Computed values

LDA run on MAX-phase chromium aluminum carbide finished: Cr spin moment = 0.00 μB, C spin moment = 0.00 μB
rev-vdW-DF2 run on rocksalt chromium mononitride in Fm-3m finished: Cr spin moment = 1.98 μB; vs measured: ordered moment = 2.4 μB (for Cr, in the orthorhombic phase below the Néel point, by neutron diffraction)
OFR2 run on alpha-ZrCr2 finished: Cr spin moment = 0.00 μB
revPBE run on zircon-type yttrium chromate(V) finished: Cr spin moment = 0.76 μB